Simulation summary

Within r²SCAN+rVV10, GaHgAgSe3 in C222_1 is found to have a volume of 25 Å³ per atom. Within LAK, Al3W2 in I4/mmm is found to have a volume of 16 Å³ per atom. Within PBE, IrRu in P-3m1 is found to have a volume of 14 Å³ per atom. Within r2SCAN, Mn2K2SbP in P4mm is found to have a volume of 26 Å³ per atom. ZnZrGe in P4/nmm (non-spin-polarized) was studied in r2SCAN, where its volume equals 17 Å³ per atom. Within Tersoff (force field), 2H-carborundum in P6_3mc (+3% (10-10) biaxial strain) is found to have a volume of 11 Å³ per atom. When unstrained SiC (P63mc) is measured, the volume is 10.34 Å³/atom (diffraction). Within PBE, K2PdO3 in C2/m is found to have a volume of 15 Å³ per atom. Hg3CdSe in P4/nmm was studied in r²SCAN+rVV10, where its volume equals 28 Å³ per atom.